Crystal & Space group & Case & Functional & Remark & Result & experiment \\
\hline
monoclinic Al$_{2}$C$_{3}$Ti$_{2}$ & C2/m & +6.75% shear strain between [001] and [010] & PBEsol+DMFT & - & electronic specific heat coefficient 6.202 mJ/(mol K²) & - \\
orthorhombic NiSi & Pmmn & - & PBEsol+DMFT & - & electronic specific heat coefficient 1.338 mJ/(mol K²) & NiSi (Pnma): Sommerfeld coefficient 1.73 mJ/(mol K²) \\
orthorhombic B$_{4}$CoNi$_{7}$ & Amm2 & -1% uniaxial strain along [001] & PBEsol+DMFT & - & electronic specific heat coefficient 27.14 mJ/(mol K²) & - \\
tetragonal Pd$_{6}$SbTi & P4/mmm & - & DFT (r2SCAN) & - & energy above hull (E$_{hull}$) 46 meV per atom; atomisation energy per atom 4.48 eV/atom; total DOS at the Fermi energy 0.48 per eV per atom; γ$_{band}$ 8.96 mJ/(mol K²); crystallographic density D$_{x}$ 10.83 g/cm³; SOC-corrected formation energy -0.493 eV/atom & - \\
orthorhombic BPdPt & Pmn2$_{1}$ & - & DFT (r2SCAN) & - & energy above hull (E$_{hull}$) 11 meV per atom; atomisation energy per atom 5.63 eV/atom; total DOS at the Fermi energy 0.26 per eV per atom; γ$_{band}$ 1.83 mJ/(mol K²); crystallographic density D$_{x}$ 13.37 g/cm³; SOC-corrected formation energy -0.280 eV/atom & - \\
tetragonal GaS$_{3}$Y$_{4}$ & I4/mmm & - & DFT (r2SCAN) & - & energy above hull (E$_{hull}$) 0.0 meV per atom; atomisation energy per atom 5.45 eV/atom; total DOS at the Fermi energy 0.23 per eV per atom; γ$_{band}$ 4.40 mJ/(mol K²); crystallographic density D$_{x}$ 4.84 g/cm³ & - \\
orthorhombic NbRbSe$_{3}$ & Cmc2$_{1}$ & - & r2SCAN+rVV10 & - & energy above hull (E$_{hull}$) 5 meV per atom; atomisation energy per atom 4.27 eV/atom; total DOS at the Fermi energy 0.08 per eV per atom; γ$_{band}$ 0.90 mJ/(mol K²); crystallographic density D$_{x}$ 4.87 g/cm³ & - \\
tetragonal Ir$_{5}$Ta$_{4}$Zr & P4/mmm & - & DFT (r2SCAN) & - & energy above hull (E$_{hull}$) 56 meV per atom; atomisation energy per atom 7.98 eV/atom; total DOS at the Fermi energy 0.77 per eV per atom; γ$_{band}$ 18.1 mJ/(mol K²); crystallographic density D$_{x}$ 18.25 g/cm³; SOC-corrected formation energy -0.668 eV/atom & - \\
Rb2IrNb3O12 & R-3m & - & DFT (r2SCAN) & - & energy above hull (E$_{hull}$) 40 meV per atom; atomisation energy per atom 5.65 eV/atom; total DOS at the Fermi energy 0.32 per eV per atom; γ$_{band}$ 13.5 mJ/(mol K²); crystallographic density D$_{x}$ 4.92 g/cm³; SOC-corrected formation energy -2.218 eV/atom & - \\
cubic CdHfNi$_{4}$ & F$\bar{4}$3m & - & PBEsol+DMFT & - & electronic specific heat coefficient 13.380 mJ/(mol K²) & - \\
rhombohedral BNbS & R$\bar{3}$m & - & PBEsol+DMFT & - & electronic specific heat coefficient 1.632 mJ/(mol K²) & - \\
cubic CoCuNiTi & F$\bar{4}$3m & - & PBEsol+DMFT & - & electronic specific heat coefficient 14.736 mJ/(mol K²) & - \\
Er2CuB4O10 & P21/c & - & DFT (r2SCAN) & - & C$_{V}$ at 50 K 27 J/(mol K); C$_{V}$ at 100 K 80 J/(mol K); C$_{V}$ at 200 K 177 J/(mol K); C$_{V}$ at 298 K 250 J/(mol K); C$_{V}$ at 600 K 357 J/(mol K); C$_{V}$ at 1000 K 398 J/(mol K) & - \\
monoclinic Al$_{3}$CuNi$_{2}$ & P2/m & - & PBEsol+DMFT & - & electronic specific heat coefficient 3.570 mJ/(mol K²) & - \\
monoclinic PPd$_{4}$ & Pm & - & DFT (r2SCAN) & - & energy above hull (E$_{hull}$) 18 meV per atom; atomisation energy per atom 4.37 eV/atom; total DOS at the Fermi energy 0.35 per eV per atom; γ$_{band}$ 4.05 mJ/(mol K²); crystallographic density D$_{x}$ 10.23 g/cm³ & PPd4 (amorphous): density 10.22 g/cm³ \\
tetragonal MoRu$_{2}$Si & P4/mmm & - & DFT (r2SCAN) & - & lowest q = 0 optical phonon frequency ν$_{opt}$ (minus sign if imaginary) 142.4 cm⁻¹; average linear thermal expansion coefficient at 300 K 7.616 ×10⁻⁶ K⁻¹; Gruneisen gamma at 300 K 2.380; C$_{p}$(300 K) 93.44 J/(mol K); entropy at 298.15 K 110.80 J/(mol K) & - \\
tetragonal LaPtSr$_{2}$ & P4/nmm & - & DFT (r2SCAN) & - & energy above hull (E$_{hull}$) 10 meV per atom; atomisation energy per atom 3.94 eV/atom; total DOS at the Fermi energy 0.69 per eV per atom; γ$_{band}$ 6.52 mJ/(mol K²); crystallographic density D$_{x}$ 5.09 g/cm³; SOC-corrected formation energy -0.610 eV/atom & - \\
orthorhombic Ge$_{2}$NbSi$_{4}$W$_{2}$ & Fmm2 & - & PBEsol+DMFT & - & electronic specific heat coefficient 6.264 mJ/(mol K²) & - \\
orthorhombic BaGa$_{2}$S$_{2}$Te$_{2}$ & Cccm & - & r2SCAN+rVV10 & - & 50 K vibrational entropy 46.9 J/(mol K); 100 K vibrational entropy 111.3 J/(mol K); 200 K vibrational entropy 206.5 J/(mol K); 298 K vibrational entropy 270.2 J/(mol K); 600 K vibrational entropy 388.5 J/(mol K); 1000 K vibrational entropy 476.7 J/(mol K) & - \\
suolunite (Ca$_{2}$Si$_{2}$O$_{5}$(OH)$_{2}$·H$_{2}$O) & - & - & DFT (r2SCAN) & - & 50 K vibrational entropy 11 J/(mol K); 100 K vibrational entropy 50 J/(mol K); 200 K vibrational entropy 141 J/(mol K); 298 K vibrational entropy 222 J/(mol K); 600 K vibrational entropy 411 J/(mol K); 1000 K vibrational entropy 579 J/(mol K) & - \\
tetragonal BCo$_{2}$RuSc & P4/mmm & - & DFT (r2SCAN) & - & energy above hull (E$_{hull}$) 100 meV per atom; atomisation energy per atom 5.53 eV/atom; total DOS at the Fermi energy 0.40 per eV per atom; γ$_{band}$ 4.70 mJ/(mol K²); crystallographic density D$_{x}$ 7.41 g/cm³ & - \\
NiAl2Si & Pnma & - & DFT (r2SCAN) & - & energy above hull (E$_{hull}$) 113 meV per atom; atomisation energy per atom 4.42 eV/atom; total DOS at the Fermi energy 0.23 per eV per atom; γ$_{band}$ 2.16 mJ/(mol K²); crystallographic density D$_{x}$ 4.21 g/cm³ & - \\
orthorhombic La$_{3}$Ni$_{2}$Sn$_{7}$ & Cmmm & - & DFT (r2SCAN) & - & energy above hull (E$_{hull}$) 0.0 meV per atom; atomisation energy per atom 4.32 eV/atom; total DOS at the Fermi energy 0.34 per eV per atom; γ$_{band}$ 9.6 mJ/(mol K²); crystallographic density D$_{x}$ 7.62 g/cm³; SOC-corrected formation energy -0.664 eV/atom & - \\
Hf8Pd4As3P & Cm & - & PBEsol+DMFT & - & electronic specific heat coefficient 20.35 mJ/(mol K²) & - \\
orthorhombic Ga$_{3}$Nb$_{2}$Zn$_{3}$ & Pmmm & - & DFT (r2SCAN) & - & energy above hull (E$_{hull}$) 31 meV per atom; atomisation energy per atom 3.52 eV/atom; total DOS at the Fermi energy 0.30 per eV per atom; γ$_{band}$ 5.76 mJ/(mol K²); crystallographic density D$_{x}$ 8.12 g/cm³ & - \\
tetragonal Ba$_{3}$HgTe$_{3}$ & P4/nmm & - & r2SCAN+rVV10, harmonic, at constant volume & - & lattice specific heat at 298 K in the harmonic approximation (r2SCAN) 172.2 J/(mol K) & - \\
hexagonal BaC$_{6}$ & P6$_{3}$/mmc & - & DFT (r2SCAN) & - & energy above hull (E$_{hull}$) 0.0 meV per atom; atomisation energy per atom 6.96 eV/atom; total DOS at the Fermi energy 0.21 per eV per atom; γ$_{band}$ 3.50 mJ/(mol K²); crystallographic density D$_{x}$ 4.07 g/cm³ & - \\
hexagonal CaMgNi & P$\bar{6}$2m & - & DFT (r2SCAN) & - & energy above hull (E$_{hull}$) 77 meV per atom; atomisation energy per atom 2.87 eV/atom; total DOS at the Fermi energy 0.42 per eV per atom; γ$_{band}$ 2.94 mJ/(mol K²); crystallographic density D$_{x}$ 3.26 g/cm³ & - \\
amorphous Sr-doped SiO$_{2}$ (11 cation % Sr) & - & - & r2SCAN+rVV10 & a learned potential made the glass & S$_{vib}$ at T = 300 K 1.83 k_B per atom; zero-point vibrational energy 100 meV per atom & - \\
monoclinic Ag$_{2}$Ba$_{3}$P$_{4}$ & C2/m & - & r2SCAN+rVV10 & - & energy above hull (E$_{hull}$) 85 meV per atom; atomisation energy per atom 3.87 eV/atom; total DOS at the Fermi energy 0.36 per eV per atom; γ$_{band}$ 7.65 mJ/(mol K²); crystallographic density D$_{x}$ 5.56 g/cm³ & - \\
orthorhombic AlLiS$_{4}$Sn & Imma & - & a learned potential, harmonic, on a structure that the potential relaxed and DFT didn't & - & upper edge divided by lower edge of the lowest-frequency gap in the phonon spectrum computed with a machine-learning force field (1 without a gap) 1; zero-point energy from a machine-learned potential 49.0 meV per atom; harmonic lattice entropy at 298 K from ML force field phonons 165.2 J/(mol K) & - \\
orthorhombic CoNi$_{2}$S$_{4}$ & Imma & - & DFT (r2SCAN) & - & energy above hull (E$_{hull}$) 0.0 meV per atom; atomisation energy per atom 4.22 eV/atom; total DOS at the Fermi energy 0.44 per eV per atom; γ$_{band}$ 7.21 mJ/(mol K²); crystallographic density D$_{x}$ 4.96 g/cm³ & - \\